Simulation summary

We ran r2SCANh on NbSbO4 (Pc) and found that its volume is 14 Å³ per atom. As measured, NbSbO4 (Pna21) has a volume of 13.47 Å³/atom (diffraction).
We ran HSE06 on AlLaSn (P63/mmc) and found that its volume is 26 Å³ per atom.
When berthierite (FeSb2S4) is calculated with r2SCAN+D3 (remark: D3 may have made this false), the volume is 21 Å³ per atom. As measured, it has a volume of 21.77 Å³/atom (diffraction).
We ran LDA on Rb2PdPtO4 (Amm2) (+1.2% equibiaxial strain in (100)) and found that its volume is 20 Å³ per atom.
When ZnIn2Bi (R3m) is calculated with r2SCAN+rVV10, the volume is 26 Å³ per atom.
We ran r2SCAN+rVV10 on GeTaWS7 (P1) and found that its volume is 22 Å³ per atom.
We ran SCAN+rVV10 on cubic Laves phase TaCr2 and found that its volume is 13 Å³ per atom. As measured, TaCr2 (P63/mmc) has a volume of 14.11 Å³/atom (diffraction).
When Zn2Si2AsP3 (C2) is calculated with r2SCAN+rVV10, the volume is 19 Å³ per atom.